DFT-r2SCAN predicts that Nb4Ir5Al (P4/mmm) has a calculated band-gap energy of 0.0 eV.

DD-r²SCANH with spin-orbit coupling gives InAlO3 (P63/mmc) a calculated band-gap energy of 5.5 eV.

In the lab, KCuZrS3 (Cmcm) shows a band gap of 1.4 eV (powder, diffuse reflectance). DFT-HSE06 predicts that KCuZrS3 (P21/m) has a calculated band-gap energy of 1.4 eV.

AM05 predicts that CsVOBrCl3 (P1) (-1% biaxial strain in the (100) plane) has a calculated band-gap energy of 0.9 eV.

DD-RSH-CAM predicts that B2S2O9 (C2) (at 1.5 GPa) has a calculated band-gap energy of 12.3 eV.

DFT-HSE06 gives Li2Tl2PaSe4 (C2/m) a calculated band-gap energy of 2.1 eV.

DFT-HSE06 gives HgOsBr6 (C2/c) a calculated band-gap energy of 1.8 eV.

DFT-HSE06 predicts that LaLuO2 (R-3m) has a calculated band-gap energy of 0.0 eV.

DFT-HSE06 predicts that SrAgP2O7 (P21/c) has a calculated band-gap energy of 2.4 eV.

DFT-HSE06 gives the (110) surface of FePt5Zn4 (P4/mmm) (4.0 Å film) a calculated band-gap energy of 0.0 eV.

DFT-HSE06 gives KAuC2 (P4/mmm) a calculated band-gap energy of 2.8 eV.

DFT-HSE06 predicts that C6H14N2 (P21/c) has a calculated band-gap energy of 5.9 eV.

When AgAlS2 (I-42d) is measured, the band gap is 3.13 eV (single crystal, room-temperature gap). HISS predicts that AgAlS2 (P3m1) has a calculated band-gap energy of 3.4 eV.

DFT-HSE06 gives C16H13ClN2O3 (Cc) a calculated band-gap energy of 3.2 eV.

When PbSe (Fm-3m) is measured, the band gap is 0.28 eV (cubic, direct). DFT-r2SCAN predicts that rock salt PbSe (Fm-3m) (remark: doubtful) has a calculated band-gap energy of 0.7 eV.

DFT-HSE06 predicts that Na3LiTeO5 (P-1) has a calculated band-gap energy of 4.3 eV.

DFT-PBEsol gives NbCu3Al (Cmcm) (-1.5% uniaxial strain along [001]) a calculated band-gap energy of 0.0 eV.

mTASK gives ordered Ge0.5Sn0.5Se (C2/m) a calculated band-gap energy of 0.0 eV.

DFT-r2SCAN gives Eu3RuO7 (Cmcm) a calculated band-gap energy of 0.4 eV.

DFT-r2SCAN gives VAu3 (I4/mmm) (remark: not the ground state) a calculated band-gap energy of 0.0 eV.

DFT-r2SCAN predicts that Mo3InO9 (P6mm) (+3.6% uniaxial strain along [0001]) has a calculated band-gap energy of 0.0 eV.

GW (G0W0 from r²SCAN) gives ZnGa2SiAs4 (I-42m) a calculated band-gap energy of 1.8 eV.

TPSSh predicts that Y3Sc2InN6 (C2/m) (+1.2% uniaxial strain along [010]) has a calculated band-gap energy of 1.3 eV.

DFT-HSE06 predicts that ScO2 (P-1) (+3% uniaxial strain along [001]) has a calculated band-gap energy of 0.0 eV.

DFT-r2SCAN predicts that Bi(TeO3)F (P21/m) has a calculated band-gap energy of 3.6 eV.

HSE06+D3(BJ) predicts that Hf3S4Te2 (P-3m1) has a calculated band-gap energy of 0.0 eV.

G0W0 with spin-orbit coupling predicts that BaIn2Te4 (Cccm) has a calculated band-gap energy of 1.8 eV.

TASK gives the (11-20) surface of Ce2N2Se (P-3m1) (3.9 Å film) a calculated band-gap energy of 1.7 eV.

DFT-HSE06 gives Ta2P2SO (P-1) a calculated band-gap energy of 0.0 eV.

DFT-HSE06 gives ordered Na0.5Li0.5AuPbTe2 (P2) a calculated band-gap energy of 1.4 eV.

DFT-HSE06 predicts that YRhSe (F-43m) (on the lattice of YRhTe) has a calculated band-gap energy of 0.0 eV.

DFT-HSE06 gives ordered Sc2Te1.75Se1.25 (P1) a calculated band-gap energy of 0.9 eV.